formula; space group; case; functional; result; measured
low-temperature GeS2; Fdd2; -; LAK; ΔH_f -0.41 eV/atom; GeS2 (P21/c): formation enthalpy = -125 kJ/mol (at 298 K, by fluorine bomb calorimetry)
LiInSi2O6 pyroxene; -; -; r2SCAN meta-GGA; elastic stiffness constant C46 -1.5 GPa; -
HfCrMn; Pm; -; r2SCAN meta-GGA; "mean Bader atomic volume of hafnium 15.7 Å^3; mean Bader atomic volume of chromium 15.7 Å^3; mean Bader atomic volume of manganese 16.3 Å^3"; -
WRu7; P-6m2; vacancy-mediated Ru self-diffusion, path: the easiest that leads in all three directions; r2SCAN on a learned potential's paths; 3D migration barrier 2.19 eV; -
GaTi4Te8; F-43m; -; r2SCAN+rVV10; ΔH_f -0.77 eV/atom; -
Sc6As2Te3Se; C2/m; -; r2SCAN meta-GGA; "distance between the nearest scandium and arsenic atoms 2.66 angstrom; distance between the nearest scandium and selenium atoms 2.73 angstrom; distance between the nearest scandium and tellurium atoms 2.96 angstrom"; -
Sr2LaAu2; P4/mbm; -; r2SCAN meta-GGA; ρλ along the worst axis 26.1 ×10⁻¹⁶ Ω m²; -
PbSe; Cmcm; neutral Va_Se center, Se-rich; r2SCAN+rVV10; "unrelaxed defect formation energy 2.62 eV; variation of the total magnetic moment 0.0 μ_B"; -